First-principles data

At the r2SCAN+rVV10 level, Mg4RbSb3 in P4/mmm, no. 123 (T/K = 300) shows a frequency below which heat is carried in 100 nm grains (50%) of 63 cm-1 and a frequency below which heat is carried in 100 nm grains (90%) of 237 cm-1.

At the PBEsol+DMFT level, Rh3Mn2Sb in P-3m1, no. 164 (-3% isotropic strain within the (0001) plane) shows a largest lasting moment of a d shell in the paramagnet of 3.881 μB and a largest instantaneous moment of a d shell of 3.987 μB.

At the r2SCAN level, Al4GaAu3Y2 in P-4m2, no. 115 shows a plasma energy (a) of 5.7 eV and a plasma energy (c) of 4.0 eV.

According to r2SCAN with HSE06 band edges, WB2 on AlGaN2(10-10) (remark: this method failed its lab check) has an electron barrier of 1.49 eV and a hole barrier of 2.69 eV.

At the r2SCAN+rVV10 level, P4bm Ba2TiSi2O8(100) on Cmc21 Bi2GeO5(110) shows a work of separation of 0.90 J/m², a shortest distance across of 2.27 Å and an interface dipole of 0.49 eV.

According to HSE06, FeCoS4 in P21/c, no. 14 has a calculated least direct gap of 0.80 eV.

According to r2SCAN, AgCuVO4 in Pnma (at 300 K) has a lattice thermal conductivity (a) of 1.7 W/(m K), a lattice thermal conductivity (b) of 1.9 W/(m K) and a lattice thermal conductivity (c) of 1.4 W/(m K).

At the r2SCAN level, MgP3O9 in Cc, no. 9 shows an elastic constant (C46) of 0.9 GPa.

At the r2SCAN level, HfBaF6 in Cmme, no. 67 shows a density of 6.01 g/cm³, an energy above competing phases of 9 meV/atom and a cohesive energy of 5.89 eV/atom.

According to r2SCAN, Mg4Na2Cs2SbAs3 in I4mm, no. 107 (-3.6% biaxial strain in (001), no Poisson relaxation) has an energy relative to the unstrained cell of 17.85 meV/atom and a mean in-plane stress, positive in tension of -2.809 GPa.

According to BEEF-vdW, Sb4GaPAs4 in R3m (remark: doubtful: it relaxed to a cell whose proportions differ from the given one's by over 8%) has a formation energy of 0.04 eV/atom.

At the r2SCAN level, Ba16Re6O37 in C2/m shows a hole mass (along b) of 0.53 m_e.

At the r2SCAN level, Rh2ZrHfSb2 in R3m, no. 160 (T/K = 300) shows a median free path (heat carriers) of 51 nm, a median speed (heat carriers) of 2.5 km/s and a median lifetime (heat carriers) of 19 ps.

According to r2SCAN + SOC, CB electrons in GaPd5As in P4/mmm, no. 123 (remark: The undoped crystal's own electrons and holes change the coefficient by 10 μV/K or more up to 10²¹ per cm³ at 300 K, up to 10²¹ at 600 K and up to 10²¹ at 900 K, and the second set's often at heavier doping and lower temperature too. Those values, of which some even have their sign reversed, hang on the overlap, and on giving electrons and holes the same relaxation time. r2SCAN can close a real gap) has a Seebeck coefficient at 300 K (doping 1e+18 per cm³) of 3 μV/K, a Seebeck coefficient at 300 K (doping 1e+19 per cm³) of 3 μV/K, a Seebeck coefficient at 300 K (doping 1e+20 per cm³) of 3 μV/K and a Seebeck coefficient at 300 K (doping 1e+21 per cm³) of -2 μV/K.

At the r2SCAN+U+rVV10 level, CoRb3Br5 in Pnma, no. 62 shows a formation energy of -1.58 eV/atom.

At the PET-OMat-S (machine-learned potential) level, In4PAsSb2 in Pmm2, no. 25 (pressure: 6 GPa) shows a lowest optical phonon at the zone centre (negative if imaginary) of 14.34 cm⁻¹.

At the r2SCAN+rVV10 level, Pa2LiCs2Se6 in C2/m, no. 12 shows a volume of 34.3 Å³/atom.

According to r2SCAN+rVV10, Ga2S3 in Cm has a shear modulus of 18.6 GPa, a Young's modulus of 46.1 GPa, a Poisson ratio of 0.24, a density of 3.34 g/cm³, a hydrostatic bulk modulus of 25.9 GPa and a universal anisotropy index of 2.0. In the lab, Ga2S3 (Cc) shows a bulk modulus of 49 GPa (powder, high-pressure X-ray diffraction data of Lai et al.). In the lab, Ga2S3 (hexagonal) shows a density of 3.7 g/cm³.

At the HSE06 level, Si_{i}-Au_{Si} in Si (remark: Au_Si–Si_i(+1) has rearranged away from the named sites) shows a binding energy (positive if they attract) (Au_Si(-1) + Si_i(+2) → Au_Si–Si_i(+1)) of 3.45 eV.

At the r2SCAN shifted to the HSE06 gap level, SnPtSe in Pca21, no. 29 shows a calculated onset above band gap of 0.61 eV, an onset of direct absorption at 10 per μm of 1.35 eV, a direct absorption at 589 nm of 33 per μm and an efficiency of an ideal solar cell 0.5 μm thick by direct absorption of 14.0 %.

At the HSE06 level, HfSr2O4 in P42/ncm, no. 138 shows a formation energy of -3.25 eV/atom.

At the r2SCAN level, Sn3TiSr in P63/mmc, no. 194 shows a net magnetic moment of 0.00 μB/atom.

According to r2SCAN+rVV10, WS2 on Mo0.25W0.75Te2 has a binding energy of 17.6 meV/Å², a spacing of 3.66 Å and an interface dipole of 0.0590 eV.

At the r2SCAN+U level, LiCaNiF6 in P-31c shows a gap slope with pressure of -7.6 meV/GPa, a calculated gap slope with log volume of 0.54 eV, a calculated least direct gap slope with log volume of 0.53 eV, a log moment slope with log volume of 0.01 and a hydrostatic bulk modulus of 70.7 GPa.

At the PBEsol level, Zn5SnS3TeSe2 in Cm, no. 8 shows a volume of 22.4 Å³/atom.

At the r2SCAN+rVV10 level, RhBa2SbN in P4/mmm, no. 123 shows a states at Fermi level with spin-orbit coupling of 0.36 per eV per atom.

According to r2SCAN, Zn2NiZr6 in P-62m, no. 189 (remark: metallic, and in good metals electrons carry most of the heat) has a bulk over shear modulus of 2.35, a longitudinal sound speed of 4.87 km/s, a transverse sound speed of 2.54 km/s, a mean sound speed of 2.84 km/s, a Debye temperature of 313 K and a minimum lattice thermal conductivity of 0.76 W/(m K).

According to r2SCAN, Zn2Cu2Mg in R-3m, no. 166 has a width of hyperbolic range of 0.00 eV and a mean interband ε2 from 800 to 2500 nm of 12.

At the r2SCAN level, Y2La4C3Se3 in C2/m, no. 12 (remark: doubtful: the gap is so narrow that the bands may be crossed or inverted) shows a calculated smallest direct gap of 0.136 eV.

According to r2SCAN+rVV10, C11H13CuN5O4 in P-1, no. 2 has a shear modulus of 8.9 GPa, a Young's modulus of 23.3 GPa, a Poisson ratio of 0.30, a density of 1.84 g/cm³, a hydrostatic bulk modulus of 18.2 GPa and a universal anisotropy index of 4.8.

According to r2SCAN+rVV10 with HSE06 band edges, Fm-3m Rh(110) on Pmc21 AlGaN2(100) [wurtzite (11-20)], fit 2 (remark: this method failed a lab check: a barrier's change between two metals on one substrate) has an electron barrier of 2.29 eV and a hole barrier of 2.10 eV.

At the r2SCAN+rVV10 level, Ba3SnP4 in Pnma shows a shear modulus of 23.9 GPa, a Young's modulus of 59.6 GPa, a Poisson ratio of 0.25, a density of 4.63 g/cm³, a hydrostatic bulk modulus of 38.8 GPa and a universal anisotropy index of 0.19.